Computed values

With r2SCAN+D4, we obtain for Cd2As3I (C2/c) a calculated energy gap of 1.12 eV. Calculations on Cs2AgBiI6 (P-3m1) with DFT-HSE06 yield a calculated energy gap of 2.72 eV. Calculations on body-centered cubic Nb (at p = 5 GPa) with DFT (LDA) yield a calculated energy gap of 0.00 eV. Experimentally, Nb (Im-3m) at ambient pressure has a band gap of 0 eV (a metal, no gap). Calculations on rock salt CaSe with HSE06@PBE yield a calculated energy gap of 3.08 eV. Experimentally, it has a band gap of 3.85 eV. With DFT-PBEsol, we obtain for PdRu (P4/mmm) a calculated energy gap of 0.00 eV. Calculations on PbAl2O7B2 (R32) with DFT-HSE06 yield a calculated energy gap of 5.84 eV. Calculations on Ga3Pd2Y (P6/mmm) with DFT-r2SCAN yield a calculated energy gap of 0.00 eV. With GW (G0W0@PBE), we obtain for InBN2 (P-4m2) (-0.5% (110) biaxial strain) a calculated energy gap of 1.62 eV. With DFT (LDA), we obtain for AlBN2 (R3m) (+0.8% biaxial strain in the (0001) plane) a calculated energy gap of 3.11 eV. Calculations on BeHfB (I4_1md) with DFT-r2SCAN yield a calculated energy gap of 0.00 eV. Calculations on LiAsF6 (R-3) with HSE06@PBE yield a calculated energy gap of 8.19 eV. Calculations on Mo2BiRbO8 (Pccm) with DFT-r2SCAN yield a calculated energy gap of 2.78 eV.